DFT results

* ThCr2Si2-type TlCo2S2 in I4/mmm: DFT-r2SCAN calculated energy gap 0.00 eV
* GaIn6NAs6 in R3m, rhombohedral: DFT-HSE06 calculated energy gap 0.00 eV
* Zn2Pd7Ca3 in R-3m, rhombohedral: DFT-r2SCAN calculated energy gap 0.00 eV
* bronze-phase titanium(IV) oxide: DFT-HSE06 calculated energy gap 4.35 eV; vs expt.: band gap 3.0 eV (TiO2 (B), n-type)
* YLa5O9 in P3m1, trigonal: TASK calculated energy gap 5.15 eV
* GaNi6Fe5 in C2/m, monoclinic: DFT-HSE06 calculated energy gap 0.00 eV
* Au6CuSr2Si in R-3m, rhombohedral: DFT-r2SCAN calculated energy gap 0.00 eV
* RuKRb2O4 in C2, monoclinic: DFT-HSE06 calculated energy gap 2.18 eV
* TbCu2Si2 in I4/mmm: DFT-r2SCAN (remark: 4f levels left out) calculated energy gap 0.00 eV
* CrY6Ge2S14 in P1, triclinic: DFT-HSE06 calculated energy gap 1.72 eV
* Sn2AuCuSe4 in Fmm2, orthorhombic: DFT-HSE06 calculated energy gap 0.00 eV
* GaCa2GeN in P21/m, monoclinic: DFT-HSE06 calculated energy gap 0.41 eV
* Ir6LaGe4 in P-6m2, hexagonal: DFT-r2SCAN calculated energy gap 0.00 eV
* AlK2H5 in P4/mmm, tetragonal: evGW0@r2SCAN calculated energy gap 5.11 eV
* In4AlSb5 in R3m: r2SCANh calculated energy gap 0.78 eV
* tetradymite-type Sb2Te2Se: DFT-HSE06 calculated energy gap 0.39 eV; vs expt.: band gap 0.34 eV (296 K, optical transmission)
* CaZnF5 in C2/c: DFT-HSE06 calculated energy gap 0.73 eV
* SnTiO4 in Cmmm, orthorhombic: PBE0 calculated energy gap 4.23 eV
* AuLiCs2F6 in I4/mmm, tetragonal, +2.25% shear deformation between [110] and [001]: DFT-PBEsol (remark: doubtful: two programs disagree under PBEsol) calculated energy gap 1.87 eV
* AlWTa6 in Pm-3, cubic: DFT-r2SCAN calculated energy gap 0.00 eV
* Ga2Ag2Te3Se in C2, monoclinic: DD-r2SCANH with spin-orbit coupling calculated energy gap 1.19 eV
* Se (elemental selenium) in R-3m, rhombohedral, at 4 GPa: HSE06+D3(BJ) calculated energy gap 0.00 eV; vs expt.: Se (hexagonal, P3121) at ambient pressure: band gap 1.75 eV (approximate value, optical)
* Sn5Ge3O8 in P4mm, tetragonal, P4mm-ordered, unlike-pair fraction 50%: HSE06@PBE calculated energy gap 0.75 eV
* Cu2SiSe3 in Cc, monoclinic, (100) biaxial strain, ε = +3%: DFT-HSE06 calculated energy gap 1.21 eV